DFT results

We ran PBEsol + SOC on Hf4AlSnC2 [P-6m2, #187] and found that its resistivity at room temperature with current parallel to a is 14 μΩ·cm and its ρ (I ∥ c) at room temperature is 30 μΩ·cm. We ran DFT (r2SCAN) on Ti5Ge3C [P6_3/mcm, #193] and found that its resistivity at room temperature with current parallel to a is 96 μΩ·cm and its ρ (I ∥ c) at room temperature is 52 μΩ·cm. Experiment gives TiTe2 (P-3m1) a resistivity of 439 μΩ cm (single crystal, 295 K). When CdI2-type TiTe2 is calculated with PBEsol + SOC, the resistivity at room temperature with current parallel to a is 39 μΩ·cm and the ρ (I ∥ c) at room temperature is 94 μΩ·cm. When Zr6RuSb2 [P-62m] is calculated with PBEsol + SOC, the resistivity at room temperature with current parallel to a is 170 μΩ·cm and the ρ (I ∥ c) at room temperature is 55 μΩ·cm.